DFT results

Fe3CsO4 (space group I41/amd, no. 141) was studied in r²SCAN+U, where its maximum atomic magnetic moment μ_max equals 3.70 Bohr magnetons, its net magnetization equals 0.00 T and its lowest energy among non-FM spin configurations, referenced to FM equals -158 meV per magnetic atom.
MoGdLaO6 (space group C222, no. 21) was studied in r2SCAN meta-GGA, where its maximum atomic magnetic moment μ_max equals 6.85 Bohr magnetons, its net magnetization equals 0.00 T and its lowest energy among non-FM spin configurations, referenced to FM equals -2 meV per magnetic atom.
WYSr2O6 (space group P21/c, no. 14) was studied in r2SCAN meta-GGA, where its maximum atomic magnetic moment μ_max equals 0.37 Bohr magnetons, its net magnetization equals 0.00 T and its lowest energy among non-FM spin configurations, referenced to FM equals -4 meV per magnetic atom.
Within r2SCAN meta-GGA, ScFeRh2 (space group Fm-3m) is found to have a maximum atomic magnetic moment μ_max of 3.53 Bohr magnetons, a net magnetization of 0.90 T, an abs(P(E_F)) of 57 % and a lowest energy among non-FM spin configurations, referenced to FM of 41 meV per magnetic atom.
Within PBE+U, Mn7V2O10 (space group P-1) (remark: the magnetic order is undecided) is found to have a maximum atomic magnetic moment μ_max of 4.23 Bohr magnetons, a net magnetization of 0.05 T and a lowest energy among non-FM spin configurations, referenced to FM of -35 meV per magnetic atom.
Within r²SCAN+rVV10, Cr2Se2IBr (space group Pmmm, no. 47) is found to have a maximum atomic magnetic moment μ_max of 2.95 Bohr magnetons, a net magnetization of 0.47 T and a lowest energy among non-FM spin configurations, referenced to FM of 1.1 meV per magnetic atom.
ZrSeCl (space group P-1, no. 2) was studied in r²SCAN+rVV10, where its maximum atomic magnetic moment μ_max equals 0.24 Bohr magnetons, its net magnetization equals 0.00 T, its abs(P(E_F)) equals 0.0 % and its lowest energy among non-FM spin configurations, referenced to FM equals -14 meV per magnetic atom.
Within r²SCAN+U, MnCs2TeO6 (space group P-6m2, no. 187) is found to have a maximum atomic magnetic moment μ_max of 2.55 Bohr magnetons, a net magnetization of 0.00 T and a lowest energy among non-FM spin configurations, referenced to FM of -103 meV per magnetic atom.
Within r2SCAN meta-GGA, UCe2O6 (space group P-3m1, no. 164) is found to have a maximum atomic magnetic moment μ_max of 0.87 Bohr magnetons, a net magnetization of 0.19 T, an abs(P(E_F)) of 100 % and a lowest energy among non-FM spin configurations, referenced to FM of 5 meV per magnetic atom.
Experimentally, PtCo (L1_0, P4/mmm) has a saturation magnetisation of 1.02 T. Experimentally, PtCo (P4/mmm) has an ordered moment of 1.7 μB (for Co, on a powder). Within r2SCAN meta-GGA, L11 PtCo is found to have a maximum atomic magnetic moment μ_max of 2.09 Bohr magnetons, a net magnetization of 0.97 T, an abs(P(E_F)) of 62 % and a lowest energy among non-FM spin configurations, referenced to FM of 112 meV per magnetic atom.
Ni2Ho2Sm (space group C2/m, no. 12) was studied in r2SCAN meta-GGA (remark: 4f moments left out), where its maximum atomic magnetic moment μ_max equals 0.04 Bohr magnetons, its net magnetization equals 0.03 T, its abs(P(E_F)) equals 11 % and its lowest energy among non-FM spin configurations, referenced to FM equals 5 meV per magnetic atom.
Within r²SCAN+U, Rh3Fe2O8 (space group C2/m, no. 12) is found to have a maximum atomic magnetic moment μ_max of 3.65 Bohr magnetons, a net magnetization of 0.00 T and a lowest energy among non-FM spin configurations, referenced to FM of -108 meV per magnetic atom.
MnCeO3 (space group Pnma, no. 62) was studied in r²SCAN+U, where its maximum atomic magnetic moment μ_max equals 3.81 Bohr magnetons, its net magnetization equals 0.95 T, its abs(P(E_F)) equals 100 % and its lowest energy among non-FM spin configurations, referenced to FM equals 23.3 meV per magnetic atom.
Within r²SCAN+rVV10, MnEuSbF (space group P4/nmm, no. 129) is found to have a maximum atomic magnetic moment μ_max of 6.71 Bohr magnetons, a net magnetization of 0.00 T and a lowest energy among non-FM spin configurations, referenced to FM of -165 meV per magnetic atom.
Within r2SCAN meta-GGA, TiNbO2 (space group R-3m) is found to have a maximum atomic magnetic moment μ_max of 0.07 Bohr magnetons, a net magnetization of 0.03 T and an abs(P(E_F)) of 21 %.
Within GGA-PBE, FeMnNaH7 (space group R3m, no. 160) is found to have a maximum atomic magnetic moment μ_max of 3.53 Bohr magnetons, a net magnetization of 0.00 T and a lowest energy among non-FM spin configurations, referenced to FM of -9 meV per magnetic atom.
FeCoCsO4 (space group P31c, no. 159) was studied in r²SCAN+U, where its maximum atomic magnetic moment μ_max equals 3.55 Bohr magnetons, its net magnetization equals 0.00 T and its lowest energy among non-FM spin configurations, referenced to FM equals -579.2 meV per magnetic atom.
MgNiF4 (space group Cmmm) was studied in r2SCAN meta-GGA, where its maximum atomic magnetic moment μ_max equals 1.73 Bohr magnetons, its net magnetization equals 0.00 T and its lowest energy among non-FM spin configurations, referenced to FM equals -1 meV per magnetic atom.
CoEr2Ge2 (space group C2/m, no. 12) was studied in r2SCAN meta-GGA (remark: 4f moments left out), where its maximum atomic magnetic moment μ_max equals 0.89 Bohr magnetons, its net magnetization equals 0.00 T, its abs(P(E_F)) equals 0.0 % and its lowest energy among non-FM spin configurations, referenced to FM equals -11 meV per magnetic atom.
Within r²SCAN+U, SrCo2OsO6 (space group P-31c) (remark: the magnetic order is undecided) is found to have a maximum atomic magnetic moment μ_max of 2.56 Bohr magnetons, a net magnetization of 0.34 T, an abs(P(E_F)) of 100 % and a lowest energy among non-FM spin configurations, referenced to FM of -37 meV per magnetic atom.
Within r2SCAN meta-GGA, Gd5KS6 (space group P-3m1, no. 164) is found to have a maximum atomic magnetic moment μ_max of 7.04 Bohr magnetons, a net magnetization of 0.30 T, an abs(P(E_F)) of 11 % and a lowest energy among non-FM spin configurations, referenced to FM of -36 meV per magnetic atom.
MnAu3B (space group Pmmn) was studied in r2SCAN meta-GGA (remark: the magnetic order is undecided), where its maximum atomic magnetic moment μ_max equals 3.04 Bohr magnetons, its net magnetization equals 0.45 T, its abs(P(E_F)) equals 2 % and its lowest energy among non-FM spin configurations, referenced to FM equals 0.0 meV per magnetic atom.
FeMo2O12S2 (space group P-1, no. 2) was studied in r2SCAN meta-GGA, where its maximum atomic magnetic moment μ_max equals 3.83 Bohr magnetons and its net magnetization equals 0.09 T.
RbVF3 (space group P63/mmc) was studied in r²SCAN+U, where its maximum atomic magnetic moment μ_max equals 2.23 Bohr magnetons, its net magnetization equals 0.00 T and its lowest energy among non-FM spin configurations, referenced to FM equals -79 meV per magnetic atom.
Within r2SCAN meta-GGA, PdTiAs (space group P-62m, no. 189) is found to have a maximum atomic magnetic moment μ_max of 0.79 Bohr magnetons, a net magnetization of 0.00 T, an abs(P(E_F)) of 0.0 % and a lowest energy among non-FM spin configurations, referenced to FM of -33 meV per magnetic atom.
RuMnSr2O6 (space group I4/m, no. 87) was studied in r2SCAN meta-GGA (remark: the magnetic order is undecided), where its maximum atomic magnetic moment μ_max equals 3.06 Bohr magnetons, its net magnetization equals 0.00 T, its abs(P(E_F)) equals 0.0 % and its lowest energy among non-FM spin configurations, referenced to FM equals -97 meV per magnetic atom.
Within GGA-PBE, LaCu4Mn3O12 (space group R-3) is found to have a maximum atomic magnetic moment μ_max of 2.17 Bohr magnetons, a net magnetization of 0.34 T and an abs(P(E_F)) of 15 %.
GdCs5O4 (space group P42/n, no. 86) was studied in GGA-PBE, where its maximum atomic magnetic moment μ_max equals 6.73 Bohr magnetons, its net magnetization equals 0.22 T and its lowest energy among non-FM spin configurations, referenced to FM equals 0.0 meV per magnetic atom.
Mn2Ge (space group P63/mmc, no. 194) was studied in r2SCAN meta-GGA, where its maximum atomic magnetic moment μ_max equals 3.83 Bohr magnetons, its net magnetization equals 0.00 T, its abs(P(E_F)) equals 0.0 % and its lowest energy among non-FM spin configurations, referenced to FM equals -66 meV per magnetic atom.
Within r²SCAN+U, NaCo3O6·2H2O (space group C2/m, no. 12) is found to have a maximum atomic magnetic moment μ_max of 1.05 Bohr magnetons, a net magnetization of 0.00 T and a lowest energy among non-FM spin configurations, referenced to FM of -22 meV per magnetic atom.
Within r²SCAN+U, LuYb3CeO5 (space group R3m, no. 160) is found to have a maximum atomic magnetic moment μ_max of 0.96 Bohr magnetons, a net magnetization of 0.01 T, an abs(P(E_F)) of 2 % and a lowest energy among non-FM spin configurations, referenced to FM of -11 meV per magnetic atom.
Within GGA-PBE, NiMn2Ba2Sb4 (space group P4mm, no. 99) is found to have a maximum atomic magnetic moment μ_max of 3.78 Bohr magnetons, a net magnetization of 0.00 T, an abs(P(E_F)) of 0.0 % and a lowest energy among non-FM spin configurations, referenced to FM of -261 meV per magnetic atom.